Simulation summary

[PBEsol] Cs2ClF (P4/mmm, No. 123): bulk modulus = 17 GPa
[PBE+U] silver (100) surface coated with NiO and then MgO at a compressive strain of 0.3%: work function = 3.02 eV, ordering energy = 62.8 meV, film's stress = -0.436 N/m, work of separation = 0.444 J/m²
[r2SCAN] Al2TeO6 (P-31m): density = 5.53 g/cm³, cohesive energy = 5.23 eV/atom
[LDA] alpha-SnO (P4/nmm, No. 129), (001)-plane biaxial strain: -1%: density of states within about 0.2 eV of the Fermi level = 0.081 states/eV per atom, energy relative to the unstrained cell = 2.181 meV/atom, mean in-plane stress, positive in tension = -1.951 GPa
[r2SCAN+rVV10] Na2Ti3O7 (P2_1/m, No. 11): density = 3.50 g/cm³, energy above competing phases = 15 meV/atom, cohesive energy = 6.14 eV/atom; vs experimental value: density 3.425 g/cm³ (298 K)
[r2SCAN] La3In (Pmmn, No. 59): density = 6.77 g/cm³, cohesive energy = 3.92 eV/atom, states at Fermi level = 1.186 per eV per atom
[r2SCAN] SrCo2Ga9 (P6/mmm, No. 191): net magnetic moment = 0.00 μB/atom
[r2SCAN] MgZnO2 (P-4m2), +1.6% biaxial strain in the (100) plane: mean electron effective mass = 0.29 m_e
[PBEsol] TiCoAs (F-43m), on the lattice of TiCoSb: mean electron effective mass = 3.08 m_e
[r2SCAN+rVV10] Li5Ho3(CN2)7 (C2/m): bulk modulus = 57 GPa
[HSE06] Rb2CaSnPo4 (Cmc2_1, No. 36): computed band gap = 1.34 eV
[r2SCAN] Sb2O5 (C2/c): share of the lattice thermal conductivity that is tunnelling between modes at 300 K by the Boltzmann equation in r2SCAN = 2 %, ratio of the lattice thermal conductivity in r2SCAN at 300 K in the best direction to that in the worst = 1.4, lattice thermal conductivity in r2SCAN at 300 K in the worst direction = 13.92 W/(m K), mean width of the phonons, as a share of their frequency, in r2SCAN at 300 K = 1.1 %, lattice thermal conductivity in its best direction at 300 K by the Boltzmann equation in r2SCAN = 19.62 W/(m K), free path beyond which half of the heat is carried at 300 K by the Boltzmann equation in r2SCAN = 75.7 nm
[DD-r2SCANH with spin-orbit coupling] CsSrBiO3 (P3): computed band gap = 5.09 eV
[PBEsol] NbW (Cmme, No. 67): electron-phonon coupling constant λ = 0.327, electrons' mean free path at 300 K = 12.13 nm
[HSE06+D3] NO3Cl (P2_12_12_1, No. 19): volume = 16.6 Å³/atom
[r2SCAN+D4] GaBr3 (P2_1/c, No. 14): formation energy = -0.92 eV/atom; vs experimental value: GaBr3 (phase not stated): formation enthalpy -1 eV/atom (298 K)
[PBE] GaBSb2 (P-4m2, No. 115): volume = 24.0 Å³/atom
[PET-OMat-S (machine-learned potential)] ZrPt3 (P63/mmc): volume = 16.6 Å³/atom; vs experimental value: ZrPt3 (Pm-3m): volume 15.88 Å³/atom (diffraction)
[r2SCAN] WNiP (P4/nmm, No. 129): density = 12.29 g/cm³, energy above competing phases = 135 meV/atom, cohesive energy = 5.60 eV/atom, states at Fermi level = 0.66 per eV per atom
[r2SCAN] Cu2GaAlS4 (Pmn2_1, No. 31): formation energy = -0.83 eV/atom
[PET-OMAD-S (machine-learned potential)] D022 TaAl3 (I4/mmm), -1.2% biaxial strain in the (110) plane: lowest optical phonon at the zone centre (negative if imaginary) = 173.6 cm⁻¹
[r2SCAN+rVV10] PtF4 (Fdd2, No. 43): computed least direct gap = 1.90 eV
[r2SCAN+D4] LaAcMo2N6 (Pmc21): formation energy = -1.15 eV/atom
[r2SCAN] YbTaO4 (C2/c): density = 9.72 g/cm³, energy above competing phases = -53 meV/atom, cohesive energy = 6.90 eV/atom